1. monoclinic barium yttrium oxide (Ba2Y2O5) (C2/m, #12), manganese dopant on an yttrium site: HSE06 hybrid DFT (remark: further charges may be stable) trap level E_t − E_v (+2/+1) 0.60 eV, trap depth E_c − E_t (+2/+1) 3.74 eV, trap level E_t − E_v (+1/0) 1.24 eV, donor ionization energy (+1/0) 3.11 eV, acceptor ionization energy (0/−1) 1.99 eV, trap depth E_c − E_t (0/−1) 2.36 eV
2. K2Au4AsP (I-4), 1 + 1 superlattice: HSE03 calculated bandgap 1.2 eV
3. monoclinic cesium sodium manganese fluoride (Cs2NaMnF6) (C2/m, #12): r²SCAN+U calculated min. direct gap 1.64 eV
4. rhombohedral rhodium telluride (Rh3Te8) (R-3, #148): r2SCAN meta-GGA ρ (I ∥ a) at room temperature 44 μΩ-cm, resistivity parallel to c at room temperature 180 μΩ-cm
5. Zr2Ni3Zn9 (C2/c): r2SCAN meta-GGA DOS at the Fermi level 0.40 per eV per atom
6. Rb2MnU3O12 (R-3m): r²SCAN+U average volume per atom 17 Å³/atom
7. (10-11) hexagonal W-Fe compound WFe surface (P63/mmc, #194): r2SCAN meta-GGA γ_surf 2.9 J/m^2
8. 3R-molybdenum(IV) selenide: HSE06 hybrid DFT calculated bandgap 1.4 eV; vs experiment: MoSe2 (3-layer polytype, R3m): optical gap 1.51 eV (nanostructure, 2 layers, photoluminescence)
9. LaCu2SnN (Cmcm): r2SCAN meta-GGA elastic constant C44 59.5 GPa, elastic constant C55 59.3 GPa, elastic constant C66 44.6 GPa
10. monoclinic barium zinc iron fluoride (BaZnFeF7) (P21/c, #14): r²SCAN+U G-modulus 30 GPa, Young modulus 77 GPa
11. cubic platinum zinc antimonide (Pt6ZnSb) (Fm-3m, #225), neutral zinc monovacancy, 32-atom cell: HSE06 hybrid DFT DOS within ~0.4 eV of E_F 0.477 states/eV per atom
12. trigonal Rb3Er(PO4)2 (P-3m1, #164), hole transport: HSE06 hybrid DFT (remark: The holes are so heavy that they may hop rather than move in bands, which the calculation assumes) S (300 K, doping 1e+18 cm⁻³) 793 μV K⁻¹, S (300 K, doping 1e+19 cm⁻³) 595 μV K⁻¹, S (300 K, doping 1e+20 cm⁻³) 396 μV K⁻¹, S (300 K, doping 1e+21 cm⁻³) 200 μV K⁻¹
13. monoclinic In3AsSe3 (Cm, #8), hole transport: HSE06+SOC S (300 K, doping 1e+18 cm⁻³) 587 μV K⁻¹, S (300 K, doping 1e+19 cm⁻³) 389 μV K⁻¹, S (300 K, doping 1e+20 cm⁻³) 194 μV K⁻¹, S (300 K, doping 1e+21 cm⁻³) 28 μV K⁻¹
14. BeB6C (C2/m), (111) surface: r2SCAN meta-GGA γ_surf 2.7 J/m^2
15. K2NiF4-type dicalcium germanate (I4/mmm, #139), antisite germanium on the calcium sublattice, in the growth that favours it most: r²SCAN with HSE06 band edges defect formation energy at the valence band maximum (q = +1) 0.63 eV, defect formation energy at the valence band maximum (q = 0) 2.33 eV
16. orthorhombic Sr-Ir-Sn compound Sr2IrSn6 (Amm2, #38): r2SCAN meta-GGA intensity reflection coefficient at 450 nm 45 %, intensity reflection coefficient at 550 nm 49 %, intensity reflection coefficient at 633 nm 54 %, intensity reflection coefficient at 650 nm 55 %